Formula, Symmetry, System, Functional, Remark, Result, expt.
trigonal Sn2Ta, P3_112, "Bi replacing Sn, 1 out of 18", vdW-DF3-opt2, -, density of states N(E) averaged over approximately EF ± 0.4 eV 0.444 states/eV per atom, -
Sc4NiRu2Zn, R-3m, -, r2SCAN, -, NN Sc–Ni separation 2.72 angstrom; NN Sc–Ru separation 2.74 angstrom; NN Sc–Zn separation 2.80 angstrom, -
Mg2MnTi2S6, C2/m, -, r2SCAN, -, ⟨V_Bader⟩(Mg) 5.6 Å3; ⟨V_Bader⟩(Mn) 11.0 Å3; ⟨V_Bader⟩(Ti) 9.7 Å3; ⟨V_Bader⟩(S) 26.3 Å3, -
AcCuTeO6, P312, -, AM05, doubtful: the gap is so narrow that the bands may be inverted, hole effective mass (harmonic mean over directions) 4.509 m0, -
P42/nmc HfO2(101) on R-3m RbDyS2(0001), -, -, r2SCAN+rVV10, -, work of separation 0.210 J m⁻²; shortest nearest-neighbour distance across the interface 3.01 angstrom; interfacial dipole shift 0.632 eV, -
orthorhombic NiO6Pd3, Cmmm, -, r2SCAN+U, -, separation of the two highest valence bands in the VBM spin channel 0.72 eV, -
triclinic NaMg2(SO3)2(OH)·H2O, P-1, -, r2SCAN+rVV10, -, energy above the convex hull 50 meV/atom; cohesive energy per atom 4.39 eV/atom; density ρ 2.56 g/cm³, -
cubic AgRuY2, Fm-3m, -, r2SCAN, -, ωp 5.06 eV; Fermi velocity vF (rms) 6.24 ×10⁵ m/s; ρ·λ 12.2 ×10⁻¹⁶ Ω m², -
monoclinic Cl2CsIn, C2/m, -, r2SCAN+rVV10, -, energy above the convex hull 86 meV/atom; cohesive energy per atom 3.16 eV/atom; density ρ 3.74 g/cm³, -
Li3CeBi2, P-3m1, -0.75% biaxial strain in the (10-10) plane, HSE06, -, net magnetic moment μ 0.2 Bohr magnetons per atom, -
rhombohedral Ge2Ir3Mg2, R-3m, -, r2SCAN, -, σ_abs/V for a small spherical nanoparticle in water at λ = 400–700 nm 17 μm²/μm³; σ_abs/V for a small spherical nanoparticle in water at λ = 700–1350 nm 6.0 μm²/μm³, -
RbHoO2, R-3m, at 300 K, r2SCAN, -, grain-interior phonon thermal conductivity parallel to a at 100 nm grain size 7.9 W/mK; lattice thermal conductivity along the b axis within a single 100 nm grain 7.9 W/mK; lattice contribution to the thermal conductivity along c within one grain of size 100 nm 3.3 W/mK, -
tetragonal Na2O7P2Zn, P4_2/mnm, -, r2SCAN, -, electron effective mass 0.50 m0, -
tetragonal Ba2Pt3Sn4Zn, P-4m2, -, r2SCAN, -, interband ε2 at 0.5 eV 48; interband ε2 at 0.75 eV 31; interband ε2 at 1 eV 24; interband ε2 at 1.25 eV 21; interband ε2 at 1.5 eV 22; interband ε2 at 2 eV 16, -
orthorhombic B4C4Nb7, Immm, -, r2SCAN, -, λe-ph 0.40; Σλ_ν/λ for the three lowest phonon branches (ν = 1–3) 28 %; superconducting critical temperature Tc 0.52 K; superconducting critical temperature Tc (anisotropic calculation) 3.5 K; Tc^McMillan 0.61 K; Allen–Dynes Tc 0.62 K, -
amorphous Sc2O3, -, "Si on Sc's site, mean over sites", HSE06, this method failed its lab check; a learned potential made the glass, transition level ε(+/−) measured from the VBM 4.75 eV; transition level ε(+/−) measured down from the CBM 0.73 eV, -
monoclinic C2H8N6NiS2, P2_1/c, -, r2SCAN with spin–orbit coupling, -, VB spin splitting 0.00 meV; valence-band spin-splitting strength αv 0.00 eV Å; conduction-band spin splitting Δc 0.00 meV; conduction band spin splitting parameter αc 0.00 eV Å, -
monoclinic Bi3Mg2Ni3V, Cc, -, r2SCAN, -, 3d orbital population per V atom (occupied states) 3.8; mean energy of the filled vanadium 3d states measured from the valence band edge -1.84 eV; 3d orbital population per Ni atom (occupied states) 9.0; mean energy of the filled nickel 3d states measured from the valence band edge -2.03 eV; 6s orbital population per Bi atom (occupied states) 1.8; mean energy of the filled bismuth 6s states measured from the valence band edge -11.66 eV, -
monoclinic Au2Ca5, C2/c, -, r2SCAN, -, cell volume per atom 32 Å³/atom, volume 31.50 Å³/atom (diffraction)
Nb2CrCo, P4/mmm, -, LDA, -, density of states N(E) averaged over approximately EF ± 0.4 eV 1.023 states/eV per atom, -
Ca3BN3, P4/mmm, -, "HSE06, on r2SCAN's cells", -, HSE06 bandgap pressure coefficient dE_g/dP 1.4 meV per GPa; dE_g/d(ln V) (HSE06) -0.12 eV, -
tetragonal Mg3Pd12Sb, P4/mmm, -, r2SCAN, -, mean Bader effective charge QB of Mg 1.62 e; mean Bader effective charge QB of Pd -0.46 e; mean Bader effective charge QB of Sb 0.70 e, -
hexagonal AuC2Sc3, P6_3/mmc, -, r2SCAN, -, NN Sc–C separation 2.21 angstrom; NN Sc–Au separation 2.98 angstrom, -
orthorhombic Cu2HgSe2SnTe2, Fmm2, -, r2SCAN+rVV10, -, Cu 3d partial density of states at the Fermi level per eV per Cu atom 0.047; Hg 5d partial density of states at the Fermi level per eV per Hg atom 0.004; Sn 5s partial density of states at the Fermi level per eV per Sn atom 0.008; Sn 5p partial density of states at the Fermi level per eV per Sn atom 0.005; Te 5s partial density of states at the Fermi level per eV per Te atom 0.00; Te 5p partial density of states at the Fermi level per eV per Te atom 0.063, -
La6InSe5, C2/m, -, r2SCAN+rVV10, -, reflectance at a wavelength of 450 nm 21 %; reflectance at a wavelength of 550 nm 32 %; reflectance at a wavelength of 633 nm 32 %; reflectance at a wavelength of 650 nm 34 %, -
HfPd14Zn, P4/mmm, -, r2SCAN, -, Hf 5d partial density of states at the Fermi level per eV per Hf atom 0.17; Pd 4d partial density of states at the Fermi level per eV per Pd atom 0.90; Zn 3d partial density of states at the Fermi level per eV per Zn atom 0.005, -
orthorhombic AlLa2Sn, Amm2, -, r2SCAN, -, position of the reflectivity dip 660 nm; reflectance at the local minimum of the reflection spectrum 45 %, -
monoclinic LaMnO4, P2_1/c, -, r2SCAN+U, -, 46 component of the elastic stiffness tensor in Voigt notation -10.6 GPa, -
tetragonal AlB2Ta5, I4/mcm, -, r2SCAN, -, real part ε1 of the complex permittivity for 633 nm light 4.4; ε″(633 nm) 21, -
Heusler MnRh2Si, -, -, PBEsol+DMFT, -, max. long-lived d moment (PM state) 3.855 μB; largest instantaneous d-electron local moment 3.965 μB, -
monoclinic IrLa2O6, P2_1/c, -, r2SCAN, -, maximum sphere-projected spin moment 1.11 μB; average spin splitting in the highest 1 eV of occupied states 0.018 eV; average spin splitting within 1 eV above the conduction band minimum 0.011 eV; energy of the lowest competing magnetic order relative to the lowest altermagnetic order 5.9 meV per magnetic atom, -
orthorhombic GeNiTa, Pnma, -, r2SCAN, -, DOS(EF) (with SOC) 0.46 per eV per atom, -